Calculated properties

P6/mmm SrAg5(11-21) on R-3c RhF3(01-12) / r²SCAN+rVV10 / shortest distance across 2.31 Å / interface dipole -4.31 eV
HfZrO4, neutral vacant O site (on the site with bonds of Hf 2.12, Zr 2.15, Hf 2.24, Zr 2.26 Å), ordered ferroelectric, q = 0 / r²SCAN (remark: this method missed its lab check) / formation energy (against half a free O2 molecule) 6.41 eV
TaAsO5 (space group #129), constrained to the TaPO5 lattice / HSE06+BSE / binding energy of the lowest direct exciton 1.495 eV / energy of the lowest bright exciton 5.574 eV / refractive index at 589 nm with excitons 2.005
LiSi2N3 (space group #36), Mg atom occupying a Li lattice site, growth conditions most conducive to defect formation / r²SCAN with HSE06 band edges / formation energy with Fermi level at valence band top (charge +1) -2.94 eV / formation energy with Fermi level at valence band top (charge -1) 8.01 eV
AgZnInSe3 (space group #8), H interstitial defect, growth conditions most conducive to defect formation / r²SCAN+rVV10 with HSE06 band edges / formation energy with Fermi level in mid gap 1.29 eV
HfZnIn2 (space group #123) / r²SCAN / mean Bader charge (Hf) 1.18 e / mean Bader charge (Zn) -0.36 e / mean Bader charge (In) -0.41 e
Ag3Ga2AlSe6 (space group #82) / HSE06 / electronic permittivity 6.56 / refractive index 2.56 / birefringence 0.042 / reflectance below the gap 0.192 / electronic polarisability 46.1 Å³ per formula unit
ZnNiGaO4 (space group C2/c), at 600 K / r²SCAN+U / frequency below which heat is carried in 100 nm grains (50%) 92 cm-1 / frequency below which heat is carried in 100 nm grains (90%) 234 cm-1
NaYMnWO6 (space group P21) / r²SCAN+U / distance to the next valence band of its spin 0.00 eV
A-site-ordered perovskite NdCu3Fe4O12 / Boltzmann equation in r²SCAN+U / share of the lattice thermal conductivity that is tunnelling between modes at 300 K by the Boltzmann equation in r2SCAN+U 6.00 % / mean width of the phonons, as a share of their frequency, at 300 K by the Boltzmann equation in r2SCAN+U 1.50 %
Fe3B0.25C0.75 (space group #62), substitutionally disordered alloy / r²SCAN / mixing energy 5.1 meV/atom / interaction parameter 0.108 eV per shared site / net spin moment 1.78 μB/atom / density 7.64 g/cm³ / volume above Vegard's law 0.4 %
SrIr3Ga2 (space group #191), +1.12% [1-100]/[11-20] shear strain / PBEsol (remark: doubtful) / density of states within about 0.2 eV of the Fermi level 0.513 states/eV per atom
Sr2Pd12Sb7 (space group #147) / r²SCAN / resistivity times mean free path along worst axis 27.9 ×10⁻¹⁶ Ω m²
(103)-oriented y-Y2Si2O7 surface, Si (out of SiO2) termination above half a layer of Y2O3, 2 O (out of SiO2) and SiO2, from the bulk band edges / HSE06 / surface electron affinity -0.23 eV
Mg4MnSe5 (space group I-4) / HSE06, on the structure from r²SCAN+rVV10, of the electrons alone, at long wavelengths / birefringence 0.000 / refractive index 2.107
Mg2Ir3PdSi4 (space group #115) / r²SCAN / resistivity times mean free path along worst axis 32.5 ×10⁻¹⁶ Ω m²
tetragonal FePt (100)/monoclinic Y2Si2O7 (110) interface / r²SCAN+rVV10 with HSE06 band edges (remark: this method failed a lab check: a barrier's change between two metals on one substrate) / electron barrier 1.76 eV / hole barrier 4.85 eV
BaLa2In2Se7 (space group #55) / r²SCAN0 / formation energy -1.85 eV/atom
ZrTi2Pd4As4 (space group #6) / r²SCAN / plasma frequency 0.88 eV / rms Fermi velocity 1.87 ×10⁵ m/s / resistivity times mean free path 127 ×10⁻¹⁶ Ω m² / lowest plasma frequency 0.66 eV / highest plasma frequency 0.98 eV / resistivity times mean free path along best axis 90.6 ×10⁻¹⁶ Ω m²
stillwellite-type PbBPO5, at p = 1.5 GPa / PBEsol / volume 11.7 Å³/atom; vs experiment: PbBPO5 (P3121) at ambient pressure: volume 11.55 Å³/atom (diffraction)
LiScI4 (space group #12) / HSE06 / calculated band gap 2.54 eV
GeS2 (space group #122) / HSE06 / volume 24.7 Å³/atom; vs experiment: volume 22.88 Å³/atom (diffraction)
zinc-blende GaAs (space group F-43m), on the r2SCAN structure / RPA / bulk modulus 74 GPa; vs experiment: bulk modulus 75 GPa (cubic)
YZn4Ga2 (space group #65) / r²SCAN / states at the Fermi level per eV per atom of its element (Y 4d) 0.59 / states at the Fermi level per eV per atom of its element (Zn 3d) 0.010 / states at the Fermi level per eV per atom of its element (Ga 4s) 0.065 / states at the Fermi level per eV per atom of its element (Ga 4p) 0.29
CaSc3Pd4 (space group R-3m) / r²SCAN / electrons per atom (filled shells, Sc 3d) 1.7 / band centre from the Fermi level (filled shells, Sc 3d) -2.33 eV / electrons per atom (filled shells, Pd 4d) 9.4 / band centre from the Fermi level (filled shells, Pd 4d) -3.49 eV
Sc3GaTe6 (space group Cmc21), Te vacancy, site 8b at 0.16 0.04 0.3 / r²SCAN+rVV10 with HSE06 band edges (remark: further charges may be stable) / transition level above valence band (+2/+1) 0.94 eV / transition level below conduction band (+2/+1) 0.11 eV / transition level above valence band (+1/0) 1.03 eV / transition level below conduction band (+1/0) 0.03 eV
Hf2Ir2Al (space group #71) / r²SCAN / calculated band gap 0.00 eV
CaMgPd (space group Pnma) / r²SCAN / phonon-limited resistivity at 300 K 9.8 μΩ cm
MgAu6In (space group #38) / r²SCAN / unscreened plasma energy of free electrons 7.28 eV / least unscreened plasma energy over polarisations 6.81 eV / plasmonic quality −ε1/ε2 at 633 nm 2.4 / sunlight absorbed by an opaque piece 20 % / daylight through a 10 nm film 42 % / width of hyperbolic range 0.00 eV
eulytite-type Bi4Ge3O12 (100)/tetragonal Cu2WS4 (001) stack / r²SCAN+rVV10 with HSE06 band edges / valence offset (film less substrate) -1.71 eV
Sr2Ga5Ge (space group Cmcm) / r²SCAN / plasma frequency 2.82 eV / rms Fermi velocity 4.92 ×10⁵ m/s / resistivity times mean free path 33.8 ×10⁻¹⁶ Ω m² / lowest plasma frequency 2.51 eV / highest plasma frequency 3.33 eV / resistivity times mean free path along best axis 25.8 ×10⁻¹⁶ Ω m²
CdZnInOF5 (space group #7) / r²SCAN+rVV10 / net magnetic moment 0.00 μB/atom